Computed values

Formula  Space group  Case  experimental value  Functional  Remark  Result
SrLaAuS3  Cmcm, no. 63  conduction electrons  -  r2SCAN with spin–orbit coupling  -  S at carrier concentration 1e+18 cm⁻³ and T = 900 K -580 uV/K; S at carrier concentration 1e+19 cm⁻³ and T = 900 K -386 uV/K; S at carrier concentration 1e+20 cm⁻³ and T = 900 K -220 uV/K; S at carrier concentration 1e+21 cm⁻³ and T = 900 K -105 uV/K
Al2SnO5  P-3m1  -  -  r2SCAN+rVV10  -  calculated density 4.31 g/cm^3; E_hull (compound itself excluded from the hull) 324 meV/atom; cohesive energy per atom 5.66 eV atom⁻¹
Ca3Ni2Ga3  Cmcm  -  -  r2SCAN meta-GGA  -  R at λ = 450 nm 53 %; R at λ = 550 nm 59 %; R at λ = 633 nm 59 %; R at λ = 650 nm 59 %
Y5Mo2O12  C2/m, no. 12  -  -  r2SCAN+U  -  C11 304 GPa; C12 102 GPa; C13 126 GPa; C22 311 GPa; C23 88.9 GPa; C33 291 GPa
C32H20Cu2Mo4N4O17  P-1, no. 2  -  -  r2SCAN+rVV10  -  energy above the hull (EAH) 191 meV/atom; cohesive energy per atom 5.52 eV atom⁻¹; calculated density 2.48 g/cm^3
chalcopyrite CGSe  -  Si_Ga  -  HSE06 hybrid DFT  further charges may be stable  trap level E_t − E_v (1+/0) 1.41 eV; trap depth E_c − E_t (1+/0) 0.01 eV
MgZr3  I4/mmm, no. 139  -  -  DFT (PBEsol)  doubtful  ħω_p,c 2.292 eV
In6WO12  R-3, no. 148  uniaxial [0001] strain of -2.4%  -  r2SCAN meta-GGA  -  softest optical mode frequency at q = 0 (negative if unstable) 90.65 cm-1; mean clamped-ion dielectric constant 4.802; polarization-averaged long-wavelength refractive index 2.191; optical birefringence (extraordinary minus ordinary) -0.067
NaCa2BiCl8  P2/m, no. 10  -  -  r2SCAN+rVV10 shifted to the HSE06 gap  -  589 nm refractive index for polarization 33° off the c-axis 1.86; refractive index at 589 nm for light polarized at 33° to a 1.86; refractive index along the b axis at 589 nm 1.89
BeP2N4  I-42d  temperature: 300, grain: 20  -  r2SCAN meta-GGA  -  lattice thermal conductivity along the most conductive direction at 300 K (BTE, r2SCAN) 153.11 W/(m·K); direction-averaged phonon thermal conductivity of the isotopically pure crystal at 300 K from the Boltzmann transport equation with r2SCAN 151.33 W/(m·K); τ_4ph⁻¹/τ_tot⁻¹ for heat-carrying modes (r2SCAN-BTE, T = 300 K) 1.2 %; phonon mean free path at 50% cumulative lattice thermal conductivity at 300 K (BTE, r2SCAN) 224.0 nm; κ_L along a at 300 K (BTE, r2SCAN) 149.94 W/(m·K); κ_ph(300 K) parallel to b from the Peierls–Boltzmann equation at the r²SCAN level 149.94 W/(m·K)
Ba2MoTcO6  Fm-3m, no. 225  double counting: following, bands: r2scan, kelvin: 600  -  r2SCAN+DMFT at 600 K  -  magnetic-ion PDOS normalized to the total DOS at the poorer DMFT gap edge (0 when the gap is absent or determined by a wide band) 0.00 %
W4TiC5  P-6m2, no. 187  -  -  r2SCAN-L  -  V/N 11 Å^3/atom
indium titanate (In2TiO5)  Pnma, no. 62  F_O, Wyckoff position 4c at (0.37, 0.25, 0.15), growth conditions giving the defect its lowest formation energy  -  r2SCAN with HSE06 band edges  -  formation energy (E_F = E_g/2) -1.30 eV
CaMgCdCl6  P-31c, no. 163  -  -  r2SCAN+rVV10 shifted to the HSE06 gap  -  direct absorption edge (α = 1 μm⁻¹) 5.88 eV; calculated onset–gap separation (E_onset − E_gap) 0.07 eV; direct absorption edge (α = 10 μm⁻¹) 6.26 eV; direct absorption coefficient at 589 nm 0.00 per μm; theoretical maximum power conversion efficiency of a 0.5 μm thick solar cell from direct absorption 0.0 %
rock-salt RbCl  Fm-3m  -  volume 35.60 Å³/atom (diffraction)  RPBE  -  V/N 41 Å^3/atom
T′-La2CuO4  I4/mmm  -  La2CuO4 (Cmce): bulk modulus 114.5 GPa (polycrystal, 298 K, high-density powder samples)  r2SCAN meta-GGA  -  pressure coefficient dω/dp of the highest optical phonon 3.4 cm-1/GPa; −d ln ω_max/d ln V 0.94; minimum of −∂ln ω_i/∂ln V over modes with ω_i ≥ 50 cm-1 0.94; elastic bulk modulus 138 GPa
CoMn3O8  P63mc  -  -  r2SCAN+U  -  magnetic moment at the Co site -0.89 Bohr magnetons; magnetic moment at the Mn site 2.61 Bohr magnetons
Ba4Be3SiO6N2  C2/m, no. 12  -  -  r2SCAN+rVV10  -  enthalpy of formation -2.5 eV atom⁻¹
Sn6TeSe2S3  C2/m, no. 12  -  -  r2SCAN+rVV10  metallic, and in good metals electrons carry most of the heat  ratio of bulk to shear moduli (K/G) 1.90; speed of sound (longitudinal) 3.42 km s⁻¹; shear wave velocity 1.90 km s⁻¹; mean sound speed 2.12 km s⁻¹; T_Debye 211 K; amorphous limit of the lattice thermal conductivity 0.45 W/(m·K)
AgRuCl6  R-3, no. 148  -  -  r2SCAN meta-GGA  -  V_zz at the Ag nucleus -1.15 ×10²¹ V/m²; EFG asymmetry parameter η at the Ag site 0.25; V_zz at the Ru nucleus 1.41 ×10²¹ V/m²; EFG asymmetry parameter η at the Ru site 0.04; magnitude of e²qQ/h at the Ru site 15.6 MHz; highest-frequency Ru NQR line 4.69 MHz
cristobalite-type boron orthophosphate  I-4, no. 82  -  -  r2SCAN0  -  enthalpy of formation -2.6 eV atom⁻¹
HfSiO4  I41/amd  F on O's site next to Y on Hf's site  -  r2SCAN meta-GGA  the host may rearrange around F_O–Y_Hf(-2); the host may rearrange around F_O(-1)  pair binding energy for (F_O–Y_Hf) (q = -2) formed from F_O (q = -1) + Y_Hf (q = -1) (positive = bound) -0.11 eV
Fr2LiCoF6  C2/m, no. 12  -  -  HSE06 hybrid DFT  -  maximum magnitude of the atomic-sphere moment μ(Co) 3.19 Bohr magnetons; maximum magnitude of the atomic-sphere moment μ(F) 0.14 Bohr magnetons
Rh3CuGa2  P-3m1, no. 164  -  -  r2SCAN meta-GGA  -  C11 347 GPa; C12 163 GPa; C13 137 GPa; C33 356 GPa; C44 80.4 GPa; C14 26.7 GPa